Formula & Symmetry & System & Theory & Result & expt. \\
\hline
Rh3V2O10 & P42/mnm & - & r2SCAN+rVV10 & ρ 6.28 g cm⁻³; formation energy with respect to competing phases 14 meV/atom; energy of cohesion 5.43 eV atom⁻¹; density of states at the Fermi level 0.04 per eV per atom & - \\
cobalt triantimonide & Im-3 & - & MS2 & G_iso 64.6 GPa; tensile modulus (isotropic) 157 GPa; isotropic Poisson's ratio 0.219; C11 203 GPa; C12 38.1 GPa; C13 38.1 GPa & shear modulus = 57 GPa (skutterudite, 298 K, 95% dense), Young's modulus = 148 GPa (skutterudite, 298 K, 99% dense), Poisson's ratio = 0.22 \\
Ba2PdH2S10O34 & P-1 & - & r2SCAN & principal component of the electric field gradient at the barium site -1.51 ×10²¹ V/m²; electric field gradient asymmetry η at the barium nucleus 0.68; abs(CQ) for Ba 8.64 MHz; position of the highest-frequency peak in the barium NQR spectrum 4.64 MHz; principal component of the electric field gradient at the hydrogen site 2.54 ×10²¹ V/m²; electric field gradient asymmetry η at the hydrogen nucleus 0.16 & - \\
MgFe2O(PO4)2 & Pnma & - & r2SCAN+U & CBM effective mass 3.90 mₑ & - \\
Ag5Ga2Sn & Immm & - & r2SCAN & volume-normalized absorption cross section of a small nanosphere in water (400–700 nm) 10 μm²/μm³; volume-normalized absorption cross section of a small nanosphere in water (700–1350 nm) 2.3 μm²/μm³ & - \\
AgMoO3F & P2_1/m & - & r2SCAN & hole effective mass along a 1.2 mₑ; m*h,b 1.9 mₑ; effective mass of holes along c* 30 mₑ & - \\
La6Sn2AsSe3 & C2/m & - & r2SCAN+rVV10 & occupation n_5p per Sn atom 3.0; band center ε_5p − EF of occupied Sn states -1.17 eV; occupation n_4s per As atom 1.5; band center ε_4s − EF of occupied As states -10.38 eV; occupation n_4p per As atom 3.8; band center ε_4p − EF of occupied As states -2.40 eV & - \\
Cd3SnSe4 & I-42m & +2% [100] uniaxial strain, lateral dimensions fixed & PBEsol & min. optical phonon freq. at Γ (imag. as negative) 37.04 1/cm & - \\